First-principles data

Within r²SCAN, gamma''-NbNi₃ (I4/mmm) (remark: metallic, and in good metals electrons carry most of the heat) is found to have a κ_e (Wiedemann–Franz, 300 K) of 66 W/mK, a B/G of 2.39, a longitudinal acoustic velocity of 6.22 km s⁻¹, a shear wave velocity of 3.22 km s⁻¹, a v_m of 3.61 km s⁻¹, a Debye temperature θ_D of 469 K and a minimum lattice thermal conductivity of 1.3 W/mK.

Co-site Cu (CuCo) in Fe₇Co₂PtNi₄ (P2/m) (1/4 substitution) was studied in r²SCAN, where its substitution energy equals 0.26 eV.

Within r2SCAN+rVV10 with HSE06 band edges, Fm-3m HfN(100) on I-43d Bi4Si3O12(100) (remark: this method failed a lab check: a barrier's change between two metals on one substrate) is found to have a p-type Schottky barrier of 2.91 eV.

Within r2SCAN+rVV10, R3c BiAlO3(11-20) on P63/mmc MoS2(0001) is found to have a work per unit area to separate the interface into two free surfaces of 0.33 J/m^2 and a minimum interfacial distance of 2.82 Å.

The neutral Ni vacancy (VNi) in Ni₅Ge₃ (C2/c) (Wyckoff site 8f, x = 0.17, y = 0.41, z = 0.59, Ni-rich chemical potential) was studied in r²SCAN, where its formation energy before geometry optimization equals 0.67 eV and its change in total magnetization equals 0.0 μB.

O-site C (CO) in amorphous ZrSiO₄ (avg. over sites) was studied in HSE06 (remark: this method missed its lab check; a learned potential made the glass), where its vertical charge transition level above the VBM, charge 0 to +1 equals 1.58 eV, its vertical trap depth below the conduction band edge for q = 0 → +1 equals 3.99 eV, its vertical charge transition level above the VBM, charge -1 to 0 equals 1.78 eV, its vertical trap depth below the conduction band edge for q = -1 → 0 equals 3.78 eV, its vertical charge transition level above the VBM, charge -1 to -2 equals 5.09 eV and its vertical trap depth below the conduction band edge for q = -1 → -2 equals 0.48 eV.

Within r²SCAN, Zr2NbAl2 (P4/mbm) is found to have a heat of formation of -0.35 eV/atom.

Within HSEsol, C₁₀H₈Br₂F₂N₂Ni (P1̄) (at p = 0.5 GPa) is found to have a calculated band gap of 3.54 eV.

Within r²SCAN, La₂YGa₂ (C2/m) is found to have a density of states at the Fermi level of 0.65 per eV per atom.

Within r²SCAN, a-SiO₂/(Dy,Sc)O_x/a-HfO₂ (Dy:Sc = 75:25 in the interlayer) (remark: a learned potential made the glass) is found to have a change in threshold voltage of -0.432 V, an additional thickness of 2.45 Å and an energy per cation relative to the crystalline oxide of 0.030 eV.

Experiment gives Ni2Si (P63/mmc) a volume of 10.51 Å³/atom (diffraction). Ni2Si (P-62m) was studied in PBEsol, where its V/N equals 10.7 Å3/atom.

MoRuIrO₆ (P3m1) (biaxial ε_∥ = +1%, (0001) plane) was studied in HSE06, where its V/N equals 9.6 Å3/atom.